r2SCAN meta-GGA predicts that paratellurite (TeO$_{2}$) (-1.2% uniaxial strain along [100]) has a lattice constant c of 7.708 Å, a density of 5.872 g/cm³, a mean distance to the nearest neighbour of 1.885 Å, a shortest distance from O to its first shell of neighbours of 1.884 Å, a longest distance from O to its first shell of neighbours of 2.126 Å and a mean transverse strain of 0.532 %. When unstrained TeO2 (P43212) is measured, a = 4.811, c = 7.613 Å (powder X-ray diffraction). When unstrained TeO2 (paratellurite, P41212) is measured, the density is 6.017 g/cm³ (calculated from X-ray cell).